Values from experiment

## K3MnO3 (P21/c, 28 atoms per cell, diffraction)
Lab-measured results
conventional cell volume: 507.6 Å³

## CuNi2Sn (Fm-3m, 16 atoms per cell, diffraction)
Lab-measured results
conventional cell volume: 208.7 Å³

## DyTl3 (AuCu3 type, Pm-3m, 4 atoms per cell, X-ray diffraction)
Lab-measured results
conventional cell volume: 102 Å³

## BN (hexagonal (h-BN), P63/mmc, 4 atoms per cell)
Lab-measured results
conventional cell volume: 35.72 Å³

## H5C4SN3 (P-1, 26 atoms per cell, 113 K, diffraction)
Lab-measured results
conventional cell volume: 280.3 Å³

## Cs2TeOF4 (Cmcm, 32 atoms per cell, diffraction)
Lab-measured results
conventional cell volume: 702.9 Å³

## NpIO5 (Pna21, 28 atoms per cell, 193 K, diffraction)
Lab-measured results
conventional cell volume: 454.9 Å³

## CoS (NiAs type, P63/mmc, 4 atoms per cell, composition may deviate from nominal)
Lab-measured results
conventional cell volume: 50.95 Å³

## C7H5BrN2S (P-1, 32 atoms per cell, 291 K, diffraction)
Lab-measured results
conventional cell volume: 420.7 Å³

## Cs7Ca4N45 (P-1, Z = 1, diffraction)
Lab-measured results
conventional cell volume: 1006 Å³

## C7H6FNO4 (C2/c, Z = 4, 293 K, diffraction)
Lab-measured results
conventional cell volume: 779.3 Å³

## ZrBr3 (P63/mcm, 8 atoms per cell)
Lab-measured results
conventional cell volume: 246.9 Å³

## Sm (hcp-4 (dhcp), P63/mmc, 4 atoms per cell, 298 K)
Lab-measured results
conventional cell volume: 132.2 Å³

## K2Ca4USi4O16 (P-1, Z = 1, 296 K, diffraction)
Lab-measured results
conventional cell volume: 390.2 Å³

## ScZn (CsCl type, Pm-3m, 2 atoms per cell, 298 K)
Lab-measured results
conventional cell volume: 37.6 Å³

## TiS (P63/mmc, Z = 2)
Lab-measured results
conventional cell volume: 60.16 Å³

## Pr2SiTeO4 (Pbcm, 32 atoms per cell, diffraction)
Lab-measured results
conventional cell volume: 516.5 Å³

## O2 (β, R-3m, hexagonal axes, 6 atoms per cell, 38 K)
Lab-measured results
conventional cell volume: 106.6 Å³

## La4S3(Si2O7) (tetragonal, I41/amd, 128 atoms per cell, single crystal)
Lab-measured results
conventional cell volume: 2105 Å³

## TiNi3 (D0_24, P63/mmc, Z = 4)
Lab-measured results
conventional cell volume: 187 Å³

## CsCl (β, NaCl type, Fm-3m, Z = 4)
Lab-measured results
conventional cell volume: 334.3 Å³

## Al13Si5H18ClO38 (F-43m, Z = 4, diffraction)
Lab-measured results
conventional cell volume: 2668 Å³

## YCo3B2 (P6/mmm, Z = 1, polycrystal, powder XRD)
Lab-measured results
conventional cell volume: 66.62 Å³

## Sc4C3 (cubic, anti-Th3P4 type, I-43d, Z = 4, metal-rich side, in equilibrium with Sc2C, diffraction)
Lab-measured results
conventional cell volume: 374.5 Å³